HSE06 predicts that tetragonal sodium indium arsenide (NaInAs₂) in No. 113 has a theoretical least direct gap of 1.43 eV. r²SCAN predicts that tetragonal Mn-Co compound MnCo₂ in No. 139 has a site moments (Mn) of 3.42 μB and a site moments (Co) of 1.98 μB. r²SCAN gives rhombohedral Cu-Ag compound Cu₃Ag in No. 166 a colour CIELAB (L*) of 86, a colour CIELAB (a*) of 1, a colour CIELAB (b*) of 11 and a colour CIELAB (C*) of 11. r²SCAN-L gives tetragonal Nb-Rh-Zn compound NbRh₂Zn in No. 139 (+5.4% shear strain between [001] and [110]) a density of states within about 0.2 eV of the Fermi level of 0.400 states/eV per atom, a mean Fermi velocity of 5.295 10⁵ m/s, an energy relative to the unstrained cell of 13.67 meV/atom and a shear stress of 5.451 GPa. DD-RSH-CAM gives Cd-site Li in tetragonal magnesium cadmium zinc telluride (Mg₂CdZn₂Te₅) in No. 119 (remark: further charges may be stable) a transition level above valence band (+1/-1) of 0.36 eV and a transition level below conduction band (+1/-1) of 2.52 eV. r²SCAN+U gives Ca2BiNiO6 in P21/m a log moment slope with log volume of 1.37 and a hydrostatic bulk modulus of 130 GPa. r²SCAN gives Co2FeGe in P4/mmm a field gradient Vzz (Ge) of -5.20 ×10²¹ V/m², a field gradient's asymmetry (Ge) of 0.00, a quadrupole coupling size (Ge) of 24.6 MHz and a highest NQR line (Ge) of 4.10 MHz. r²SCAN with HSE06 band edges gives Zn-site Li in orthorhombic ZnSiN₂ in No. 33 (remark: further charges may be stable) a unpaired electrons (charge 0) of 1 and a unpaired electrons (charge -1) of 0.00. r²SCAN gives cubic La-Pd-In compound La₄PdIn₁₂ in No. 229 a states at the Fermi level of 0.25 per eV per atom. r²SCAN gives monoclinic strontium lead zirconium oxide (Sr₂PbZrO₆) in No. 14 an electron mass (at 8° from the normal to the ab plane) of 0.45 m_e, an electron mass (along b) of 0.50 m_e and an electron mass (at 8° from a) of 0.56 m_e. r²SCAN + spin-orbit coupling gives valence-band holes in orthorhombic BaH₂TeO₂F₄ in No. 31 (remark: The holes are so heavy that they may hop rather than move in bands, which the calculation assumes) a highest power factor over relaxation time (300 K) of 7.2 ×10¹⁰ W/(m K² s), a highest power factor over relaxation time (600 K) of 7.3 ×10¹⁰ W/(m K² s) and a highest power factor over relaxation time (900 K) of 6.3 ×10¹⁰ W/(m K² s). r²SCAN+rVV10 and r²SCAN predicts that C2H9Ag2N2S3Sb in Pc has a strongest Raman line of 331 cm-1, a strongest Raman line percent of area of 31, a strongest Raman line efficiency of 1300 ×10⁻⁹ per cm per sr, a total Raman efficiency of 4200 ×10⁻⁹ per cm per sr and a mean electronic permittivity of 4.79. HSE06 gives orthorhombic yttrium zinc indium telluride (YZnInTe₃) in No. 62 a theoretical least direct gap of 1.59 eV, a theoretical band gap with spin-orbit coupling of 1.38 eV and a theoretical least direct gap with spin-orbit coupling of 1.49 eV. r²SCAN predicts that Sc6Al2CN in Fm-3m (+2.4% uniaxial strain along [111]) has a resistivity at 300 K of 23 μΩ cm. HSE06 predicts that triclinic NiGa(BO₃)₂ in No. 2 has a sizes of the largest moments within atomic spheres (Ni) of 0.94 μB. In experiments on unstrained Mg2PN3 (Cmc21), the volume is 10.87 Å³/atom (diffraction). r²SCAN gives wurtzite-derived Mg₂PN₃ (-1% uniaxial strain along [001]) a volume of 11 Å³ per atom. r²SCAN with HSE06 band edges predicts that Ga vacancy in GaAlP2 in R3m (remark: further charges may be stable) has a transition level above valence band (-1/-2) of 1.25 eV, a transition level below conduction band (-1/-2) of 1.01 eV, a transition level above valence band (-2/-3) of 1.58 eV and a transition level below conduction band (-2/-3) of 0.68 eV. r²SCAN gives Mg2Pt5Ge in Pbam a mean Bader basin volume (Mg) of 4.9 Å³, a mean Bader basin volume (Pt) of 19.6 Å³ and a mean Bader basin volume (Ge) of 12.5 Å³. r²SCAN+rVV10 predicts that orthorhombic thallium aluminum chloride (Tl₃AlCl₆) in No. 36 has a nearest neighbours (Al–Cl) of 2.13 Å and a nearest neighbours (Tl–Cl) of 2.88 Å. r²SCAN predicts that ZnSnP14 in Pnma has a hole mass (along c) of 1.1 m_e, a hole mass (along b) of 1.7 m_e and a hole mass (along a) of 1.9 m_e. HSE06 gives Zn-site Li in orthorhombic mercury zinc sulfide (Hg₂ZnS₃) in No. 36 a transition level above valence band (+1/-1) of 0.41 eV and a transition level below conduction band (+1/-1) of 0.85 eV. r²SCAN+rVV10 predicts that the (101) facet of monoclinic AuAsTe in No. 12 has a surface energy of 0.4 J/m². r²SCAN gives tetragonal Au-Ag-Sn compound AuAgSn₄ in No. 119 a formation energy of 0.1 eV per atom. r²SCAN+rVV10 predicts that non-crystalline Zr₀.₇Y₀.₂₁Hf₀.₀₉OxNy (N/(N+O) = 0.08) (remark: a learned potential made the glass) has a density of 5.84 g/cm³. r²SCAN+rVV10 predicts that monoclinic rubidium lead yttrium telluride (RbPbYTe₃) in No. 11 has an energy above hull of 83 meV/atom, a cohesive energy of 3.82 eV/atom, a density of 5.43 g/cm³ and a formation energy with spin-orbit coupling of -1.167 eV/atom. r²SCAN predicts that rhombohedral lanthanum thallium selenide (LaTlSe₂) in No. 166 has a static dielectric constant of 21. r²SCAN predicts that Y3PdGa3Si2 in P-62m has an interband ε2 (3 eV) of 22 and an interband ε2 (5 eV) of 8.8. PET-OMat-S (machine-learned potential) gives orthorhombic yttrium scandium indium nitride (YSc₂In₂N₅) in No. 44 a lowest optical phonon at the zone centre (negative if imaginary) of 97.25 cm⁻¹, a mean lattice thermal conductivity at 300 K of 6.070 W/(m K) and a mean lattice thermal conductivity at 300 K with a single isotope of each element of 6.072 W/(m K). r²SCAN+rVV10 gives C2H8N10 in P21/c an energy above hull of 122 meV/atom, a cohesive energy of 4.20 eV/atom and a density of 1.60 g/cm³. HSE06 + spin-orbit coupling predicts that YCuHfS4 in Imma has a undoped conductivity over relaxation time (a, 600 K) of 0.00030 ×10¹⁸ per Ω m s, a undoped conductivity over relaxation time (a, 900 K) of 0.013 ×10¹⁸ per Ω m s, a undoped conductivity over relaxation time (b, 600 K) of 0.00018 ×10¹⁸ per Ω m s, a undoped conductivity over relaxation time (b, 900 K) of 0.0090 ×10¹⁸ per Ω m s, a undoped conductivity over relaxation time (c, 600 K) of 0.00018 ×10¹⁸ per Ω m s and a undoped conductivity over relaxation time (c, 900 K) of 0.0085 ×10¹⁸ per Ω m s. r²SCAN+rVV10 gives Sr2MnHfSe5 in Cmc21 (at 300 K) a lattice thermal conductivity within one 100 nm grain (a) of 1.5 W/(m K), a lattice thermal conductivity within one 100 nm grain (b) of 0.59 W/(m K) and a lattice thermal conductivity within one 100 nm grain (c) of 0.54 W/(m K). r²SCAN gives orthorhombic Ba₂TaO₃N in No. 71 an electron mass (along b) of 0.17 m_e and an electron mass (along a) of 0.28 m_e.